Calculated properties

We ran r²SCAN on a neutral arsenic vacancy defect (VAs) in pyrite-type palladium diarsenide (As-rich) and found that its formation energy is 2.14 eV.
We ran HSE06+SOC on n-type carriers in orthorhombic Na2Zn2Si2O7 in Ama2, #40 and found that its highest power factor over relaxation time (300 K) is 2.8 ×10¹⁰ W/(m K² s), its highest power factor over relaxation time (600 K) is 7.9 ×10¹⁰ W/(m K² s) and its highest power factor over relaxation time (900 K) is 14 ×10¹⁰ W/(m K² s).
We ran r²SCAN on monoclinic AgSb2O6 in C2/m, #12 (remark: elastically unstable) and found that its elastic constant (C46) is 27.9 GPa.
When monoclinic Ag2CoV2S6 in C2/m, #12 is calculated with r²SCAN, the field gradient Vzz (Co) is 3.00 ×10²¹ V/m², the field gradient's asymmetry (Co) is 0.40, the quadrupole coupling size (Co) is 30.5 MHz, the highest NQR line (Co) is 6.43 MHz, the field gradient Vzz (V) is -5.53 ×10²¹ V/m² and the field gradient's asymmetry (V) is 0.92.
When tetragonal NbIr in P4/mmm, #123 is calculated with BLYP, the formation energy is -0.57 eV/atom.
We ran r2SCAN+rVV10 on GaSnIBr4 in C2/m and found that its nearest neighbours (Ga–Br) is 2.29 Å and its nearest neighbours (Sn–I) is 2.92 Å.
When Fm-3m NbC(100) on Fm-3m HfN(100) is calculated with r2SCAN+rVV10, the work of separation is 3.90 J/m², the shortest distance across is 2.20 Å and the contact potential is 1.55 eV.
We ran r2SCAN+rVV10 on monoclinic strontium triarsenide (SrAs3) in C2/m, #12 and found that its nearest neighbours (As–As) is 2.45 Å and its nearest neighbours (Sr–As) is 3.12 Å.
When the (110) surface of Ni2Mn3O8 in C2/m (ending in O over O and Ni) is calculated with r2SCAN+U, the outer atoms move out from slab middle (O) is 0.01 Å.
We ran GGA-PBEsol on rhombohedral In3AlAs4 in R3m, #160 (+2.4% uniaxial deformation along [11-20]) (remark: without LO-TO splitting) and found that its highest zone-center phonon frequency is 348 cm-1.
We ran r2SCAN+rVV10 on Im-3m W(110) on Fm-3m Ba2MgWO6(110) and found that its shortest distance across is 1.96 Å and its interface dipole is 1.51 eV.
We ran r²SCAN on orthorhombic Cs4Hg2PbSn in Amm2, #38 and found that its formation energy is -0.34 eV/atom.
We ran r²SCAN on trigonal Hf2N2Se in P-3m1, #164 (T = 300 K) and found that its median speed (heat carriers along the best direction) is 1.7 km/s and its median lifetime (heat carriers along the best direction) is 16 ps.
When amorphous In63Ga27Zn10 oxide is calculated with r2SCAN+rVV10 (remark: a learned potential made the glass), the density is 6.42 g/cm³.
We ran r²SCAN on hexagonal Sc2(SO3)3 in P6_3/m, #176 and found that its hole mass (in the ab plane) is 7.3 m_e and its hole mass (along c) is 43 m_e.
When monoclinic Rb6H5Cl in C2/m, #12 is calculated with r2SCAN+rVV10, the electron density of states mass is 2.0 m_e, the effective density of conduction states at 300 K is 6.9e+19 per cm³, the distance to the next conduction band is 0.38 eV, the hole mass is 2.2 m_e, the hole density of states mass is 3.2 m_e and the effective density of valence states at 300 K is 1.5e+20 per cm³.
We ran r²SCAN on monoclinic Cd2Ge3O8 in C2/m, #12 and found that its mean electron effective mass is 0.27 m_e.
In experiments on Tm2O3 (Ia-3), the shear modulus is 69.4 GPa (on a polycrystal) and the Young's modulus is 185 GPa (polycrystal, compiled measured moduli). When rhombohedral thulium oxide (Tm2O3) in R-3c, #167 is calculated with r²SCAN, the shear modulus is 76 GPa and the Young's modulus is 197 GPa.
When monoclinic copper uranate (CuUO4) in P2_1/c, #14 (T = 300 K) is calculated with r²SCAN, the lattice thermal conductivity is 7.9 W/(m K), the isotopically pure lattice thermal conductivity is 7.9 W/(m K), the lattice thermal conductivity in 100 nm grains is 5.3 W/(m K), the lattice thermal diffusivity is 3.1 mm²/s, the isochoric heat capacity is 2.55 MJ/(m³ K) and the heat capacity weighted anharmonic linewidth percent of frequency is 1.8.
When trigonal AgIr2O6 in P-31m, #162 is calculated with r²SCAN, the resistivity times mean free path along worst axis is 26.3 ×10⁻¹⁶ Ω m².
We ran r²SCAN on orthorhombic Ca2NiZn2 in Ibam, #72 and found that its nearest neighbours (Ni–Zn) is 2.38 Å and its nearest neighbours (Ca–Ni) is 2.98 Å.
When monoclinic Sr2NiSn2 in C2/m, #12 is calculated with r²SCAN, the nearest neighbours (Ni–Sn) is 2.61 Å and the nearest neighbours (Sr–Sn) is 3.32 Å.
When Ca3NSb in P63/mmc is calculated with r2SCAN50, the calculated smallest direct gap is 3.559 eV.
We ran r²SCAN on tetragonal HfTiPdAu in P4mm, #99 and found that its reflectance (450 nm) is 50 %, its reflectance (550 nm) is 49 %, its reflectance (633 nm) is 54 % and its reflectance (650 nm) is 54 %.